Calculated properties

compound & space group & case & functional & remark & result & measured \\
\hline
Be(0001)–LaOBr(001) (matlockite type) interface & - & - & r2SCAN+rVV10 with HSE06 band edges & - & electron barrier 2.65 eV & - \\
Na$_{2}$C$_{2}$O$_{4}$N$_{8}$·3H$_{2}$O & C2, No. 5 & - & r2SCAN & - & elastic constant (C44) 4.3 GPa; elastic constant (C55) 8.9 GPa; elastic constant (C66) 16.4 GPa; elastic constant (C15) -8.9 GPa; elastic constant (C25) -3.7 GPa; elastic constant (C35) 0.1 GPa & - \\
Bi$_{2}$O$_{2}$Te$_{0.375}$Se$_{0.625}$ & I4/mmm, No. 139 & random substitutional alloy & HSE06 & - & gaps to the conduction edge at other points (zone-boundary point k = (0.5, 0.5, 0)) 1.14 eV & - \\
GaAlP$_{2}$ & R3m, No. 160 & Ga vacancy & r2SCAN with HSE06 band edges & further charges may be stable & transition level above valence band (+3/+2) 0.10 eV; transition level below conduction band (+3/+2) 2.16 eV; transition level above valence band (+2/+1) 0.34 eV; transition level below conduction band (+2/+1) 1.92 eV; transition level above valence band (+1/-1) 1.06 eV; transition level below conduction band (+1/-1) 1.20 eV & - \\
Pnma YAlO3(110) on R-3c LaAlO3(0001), fit 3 & - & - & r2SCAN+rVV10 with HSE06 band edges & - & valence offset (film less substrate) -0.347 eV; conduction offset (film less substrate) 1.76 eV & - \\
Sr$_{5}$In$_{2}$ & Ibam, No. 72 & - & r2SCAN & - & plasma frequency 0.66 eV; rms Fermi velocity 1.95 ×10⁵ m/s; resistivity times mean free path 257 ×10⁻¹⁶ Ω m²; lowest plasma frequency 0.42 eV; highest plasma frequency 0.82 eV; resistivity times mean free path along best axis 172 ×10⁻¹⁶ Ω m² & - \\
NaSbPo$_{2}$ & C2/c, No. 15 & Mössbauer hyperfine parameters of 121Sb & r2SCAN+rVV10 & - & isomer shift against InSb (Sb) -4.47 mm/s; quadrupole coupling (Sb) -4.88 mm/s; field gradient Vzz (Sb) 11.1 ×10²¹ V/m²; field gradient's asymmetry (Sb) 0.82 & - \\
WMo2Se6 & P3m1 & - & HSE06 & - & calculated least direct gap 1.69 eV; calculated band gap with spin-orbit coupling 1.31 eV; calculated least direct gap with spin-orbit coupling 1.37 eV & - \\
BaTeSe$_{2}$ & P4mm, No. 99 & under biaxial strain of +2% in the (001) plane, other dimensions fixed & HSE06 & - & mean Fermi velocity 4.296 10⁵ m/s & - \\
CdZn$_{3}$S$_{4}$ & I$\bar{4}$2m, No. 121 & - & r2SCAN+rVV10 & - & magnetic moment 0.00 μB per atom & - \\
Sc$_{8}$As$_{3}$SeS$_{4}$ & R$\bar{3}$m, No. 166 & - & r2SCAN & - & states at the Fermi level per eV per atom of its element (Sc 3d) 0.75; states at the Fermi level per eV per atom of its element (As 4s) 0.003; states at the Fermi level per eV per atom of its element (As 4p) 0.081; states at the Fermi level per eV per atom of its element (Se 4p) 0.090; states at the Fermi level per eV per atom of its element (S 3p) 0.052 & - \\
Fe2SiO4 & Pnma & - & MS2 & - & isotropic shear modulus 94.7 GPa; isotropic Young's modulus 243 GPa; isotropic Poisson's ratio 0.283; elastic constant C11 280 GPa; elastic constant C12 123 GPa; elastic constant C13 134 GPa & shear modulus = 50.8 GPa (fayalite, single crystal, 300 K, Hashin-Shtrikman average of single-crystal moduli, resonance), Young's modulus = 141 GPa (296 K, from the bulk modulus and Poisson's ratio measured by Chung), Poisson's ratio = 0.336 (300 K, isotropic, derived from measured elastic moduli) \\
Ca$_{2}$Ru$_{5}$Ga$_{9}$ & I4/mmm, No. 139 & Mössbauer hyperfine parameters of 99Ru & r2SCAN & - & mean isomer shift against Ru metal -0.56 mm/s & - \\
cesium magnesium phosphate (CsMgPO$_{4}$) & P2$_{1}$/c, No. 14 & - & r2SCAN shifted to the HSE06 gap & - & refractive index at long wavelengths 1.55; electronic permittivity 2.41; refractive index at 589 nm 1.56; birefringence at long wavelengths 0.005; birefringence at 589 nm 0.006; Abbe number 73 & - \\
CaZn$_{2}$Ti$_{2}$O$_{7}$ & Imm2, No. 44 & - & r2SCAN & - & powder d 9.30 pm/V; largest d with pump and harmonic polarised alike 11.3 pm/V; Miller ratio 0.216 pm/V & - \\
LaPd$_{2}$SbAs & P4/nmm, No. 129 & - & r2SCAN & - & mean Bader charge (La) 1.63 e; mean Bader charge (Pd) -0.56 e; mean Bader charge (Sb) -0.15 e; mean Bader charge (As) -0.37 e & - \\